Reported measurements

Q: What unit cell volume has been measured for TiSe2 (C6 (CdI2 type), P-3m1, Z = 1, 298 K)?
A: 65.01 Å³.

Task: give the experimental result for H5C3NO (P212121, 80 atoms per cell, 200 K, diffraction).
Answer: unit cell volume 667 Å³

Task: give the experimental result for C10SF7 (C2/m, 72 atoms per cell, 100 K, diffraction).
Answer: unit cell volume 858.4 Å³

Task: give the experimental result for SrUO4 (Pbcm, 24 atoms per cell).
Answer: unit cell volume 356.2 Å³

Task: give the experimental result for C9H10O4 (P-1, Z = 2, 100 K, diffraction).
Answer: unit cell volume 411.1 Å³

Task: give the experimental result for SnMo6Se8 (rhombohedral, R-3, 45 atoms per cell, hexagonal axes).
Answer: unit cell volume 936.3 Å³

Task: give the experimental result for BaB6 (cubic, Pm-3m, 7 atoms per cell).
Answer: unit cell volume 76.87 Å³

Task: give the experimental result for Na2Cu2TeO6 (C2/m, 22 atoms per cell, 200 K, diffraction).
Answer: unit cell volume 269.1 Å³

Q: What unit cell volume has been measured for LaBi2ClO4 (P4/mmm, Z = 1, X-ray and neutron powder diffraction)?
A: 142.8 Å³.

Q: What unit cell volume has been measured for Pr3Fe5O12 (Ia-3d, Z = 8, 298 K, diffraction)?
A: 2015 Å³.

Task: give the experimental result for AlPO4 (berlinite, P3121, Z = 3).
Answer: unit cell volume 232.2 Å³

Task: give the experimental result for Ba3MgNb2O9 (hexagonal perovskite, P-3m1, Z = 1, ceramic, 298 K).
Answer: unit cell volume 204.8 Å³

Q: What unit cell volume has been measured for NaSi2H3O6 (Fdd2, Z = 16, diffraction)?
A: 2091 Å³.

Task: give the experimental result for Be (hcp, P63/mmc, 2 atoms per cell, 298 K, average of several determinations, x-ray diffraction).
Answer: unit cell volume 16.22 Å³

Task: give the experimental result for La2Al2I (P63/mmc, Z = 2).
Answer: unit cell volume 291.4 Å³

Task: give the experimental result for SrMoO4 (scheelite, I41/a, 24 atoms per cell).
Answer: unit cell volume 343 Å³

Task: give the experimental result for CuGaS2 (tetragonal, I-42d, Z = 4).
Answer: unit cell volume 301.4 Å³

Q: What unit cell volume has been measured for Ni2SnZr (MnCu2Al type (Heusler), Fm-3m, 16 atoms per cell, X-ray powder diffraction)?
A: 246.5 Å³.

Task: give the experimental result for Y4PtGa12 (Im-3m, 34 atoms per cell, X-ray diffraction).
Answer: unit cell volume 620.7 Å³

Q: What unit cell volume has been measured for Hg (A10, R-3m, hexagonal axes, 3 atoms per cell, 177 K)?
A: 70.69 Å³.

Task: give the experimental result for Yb4As2O (I4/mmm, 14 atoms per cell).
Answer: unit cell volume 321.3 Å³

Q: What unit cell volume has been measured for AlSb (zincblende, F-43m, 8 atoms per cell, 300 K)?
A: 230.8 Å³.

Task: give the experimental result for RbOs2O6 (Fd-3m, 72 atoms per cell, 2 K, diffraction).
Answer: unit cell volume 1033 Å³

Q: What unit cell volume has been measured for C2H2BN10 (P-1, Z = 2, 193 K, diffraction)?
A: 362.7 Å³.

Task: give the experimental result for Zn4B6O13 (I-43m, 46 atoms per cell, 240 K, diffraction).
Answer: unit cell volume 417.6 Å³

Task: give the experimental result for CaCO3 (R-3c, hexagonal axes, Z = 6, 295 K, diffraction).
Answer: unit cell volume 367.5 Å³

Q: What unit cell volume has been measured for K3Bi (P63cm, Z = 6, single crystal, 295 K, single-crystal X-ray diffraction)?
A: 1082 Å³.

Q: What unit cell volume has been measured for Ni (fcc, Fm-3m, 4 atoms per cell, 298 K)?
A: 43.76 Å³.

Q: What unit cell volume has been measured for TbTe (NaCl type, Fm-3m, 8 atoms per cell, 298 K)?
A: 228.7 Å³.

Q: What unit cell volume has been measured for S (C2/c, 8 atoms per cell, 163 K, diffraction)?
A: 196.4 Å³.

Q: What unit cell volume has been measured for Ag3CN3SO6 (P-1, Z = 2, 293 K, diffraction)?
A: 394.6 Å³.

Task: give the experimental result for LaSi (Pnma, Z = 4, X-ray diffraction).
Answer: unit cell volume 203.4 Å³